Computed values

[r²SCAN] CaO6Cl2 in C2/c, #15, keeping the CaO6Br2 lattice: average distance from each atom to its closest neighbor = 1.605 Å, avg. NN distance at the Cl site (3 neighbors) = 1.499 Å
[r2SCAN+U] Zn2Co3O8 in P63mc, #186: energy above the convex hull = 112 meV/atom, crystal density = 5.69 g cm⁻³
[r²SCAN] VPd5Cu4 in Pmma (remark: elastically unstable): crystal density = 10.3 g cm⁻³
[r²SCAN] TaMnIrAl in F-43m, #216: single-crystal elastic constant C11 = 432 GPa, single-crystal elastic constant C12 = 164 GPa, single-crystal elastic constant C44 = 149 GPa
[r2SCAN+rVV10 with HSE06 band edges] BaZnSnS4 in Fdd2, #43, Zn monovacancy, Wyckoff position 16b at (0.07, 0.13, 0.21), most favourable chemical potential limit for the defect (remark: further charges may be stable): E_f(q = +2, EF = E_VBM) = 0.32 eV, E_f(q = 0, EF = E_VBM) = 2.01 eV, E_f(q = -1, EF = E_VBM) = 3.21 eV, E_f(q = -2, EF = E_VBM) = 4.87 eV
[r2SCAN+U+rVV10 shifted to the HSE06 gap] NiBrCl in Pmn21: RI (long-wavelength limit) = 2.01, high-frequency dielectric constant ε∞ = 4.03, 589 nm refractive index = 2.07, optical birefringence (λ → ∞) = 0.072, birefringence Δn at 589 nm = 0.081, Abbe value = 22
[HSE06+D3] ZnBeTe2 in I-42d, #122: V/N = 24.2 Å³ per atom
[MACE-MPA-0 (machine-learned potential)] PdAg4Sn in C2/m, #12: ΔHf = -0.10 eV per atom
[r²SCAN] Y2Pd3Au2 in C2/m, #12: V/N = 18.8 Å³ per atom
[r2SCAN+U] trirutile Cr2TeO6: crystal density = 5.79 g cm⁻³, decomposition energy (negative if stable) = -124 meV/atom
[r²SCAN] La2OS2 in Cmc21, at 300 K: lattice thermal conductivity along the a axis within a single 100 nm grain = 2.6 W m-1 K-1, phonon thermal conductivity in the b direction inside one 100 nm grain = 1.0 W m-1 K-1, phonon thermal conductivity in the c direction inside one 100 nm grain = 1.4 W m-1 K-1
[r2SCAN+rVV10] bilayer with ZrSe3 on top of In2Se3-tet: binding energy between the layers = 13.99 meV/Å^2, van der Waals gap = 3.518 Å, interfacial dipole step ΔV = -0.004 eV
[r²SCAN] V5W3 in Cmmm: number of electrons in occupied 3d states per V atom = 3.9, V 3d-band center vs. EF (occupied states) = -1.42 eV, number of electrons in occupied 5d states per W atom = 5.1, W 5d-band center vs. EF (occupied states) = -2.33 eV
[r²SCAN] Au2In3Sn in R3m: interband contribution to ε2 at 0.5 eV = 85, interband contribution to ε2 at 0.75 eV = 33, interband contribution to ε2 at 1 eV = 21, interband contribution to ε2 at 1.25 eV = 20, interband contribution to ε2 at 1.5 eV = 26, interband contribution to ε2 at 2 eV = 36
[r2SCAN+rVV10] Hg4TeSe2S in I-42m, #121: single-crystal elastic constant C13 = 43.8 GPa, single-crystal elastic constant C33 = 60.9 GPa, single-crystal elastic constant C44 = 19.8 GPa, single-crystal elastic constant C66 = 18.3 GPa
[r²SCAN] RhIrGa2 in P4/mmm, #123 (remark: metallic, and in good metals electrons carry most of the heat): Pugh's ductility index (B/G) = 3.16, longitudinal wave velocity = 4.96 km/s, sound velocity vT (shear mode) = 2.34 km/s, mean sound velocity vm = 2.63 km/s, Debye temperature TD = 328 K, theoretical minimum κL = 0.94 W m-1 K-1
[r²SCAN] NbNiZn2 in P4/mmm, #123: g(EF) = 0.53 per eV per atom
[revTPSS] delta-NaAsSe2: calculated VBM–CBM gap = 1.25 eV [expt.: NaAsSe2 (Pc): band gap 1.75 eV (powder, optical absorption edge)]
[r²SCAN] Ca2Ru5Ga9 in I4/mmm, #139: ΔHf = -0.47 eV per atom
[r²SCAN] CrB-type nickel monoboride(111) slab (remark: on (111), S next to B and Ni, H to Ni): ΔE‡_diss(H2S*, r²SCAN) = 0.46 eV, ETS(H2S dissociation, r²SCAN) = -0.021 eV
[r2SCAN + spin-orbit coupling] Cu2CdGeSeS3 in Cm, #8, electrons as charge carriers (remark: The undoped crystal's own electrons and holes change the coefficient by 10 μV/K or more up to 10¹⁸ per cm³ at 900 K, and the second set's often at heavier doping and lower temperature too. Those values hang on the gap, and on giving electrons and holes the same relaxation time. r2SCAN usually makes a gap too narrow. HSE06 gives these bands a gap of 1.40 eV): thermoelectric power at 300 K and a carrier density of 1e+18 cm⁻³ = -231 μV K⁻¹, thermoelectric power at 300 K and a carrier density of 1e+19 cm⁻³ = -84 μV K⁻¹, thermoelectric power at 300 K and a carrier density of 1e+20 cm⁻³ = -29 μV K⁻¹
[r2SCAN + spin-orbit coupling] Fr2CeAg2Te4 in C2/m: valence-band spin splitting Δv = 0.00 meV, valence-band spin-splitting constant = 0.00 eV Å, SOC-induced conduction-band spin splitting = 0.00 meV, conduction-band spin-splitting coefficient α = 0.00 eV Å
[r²SCAN] CsDyMo2O8 in P2/c, #13: bulk modulus B0 = 40 GPa
[PET-OMAD-S (machine-learned potential)] In6N4PAs in P3m1, #156: ΔHf = 0.08 eV per atom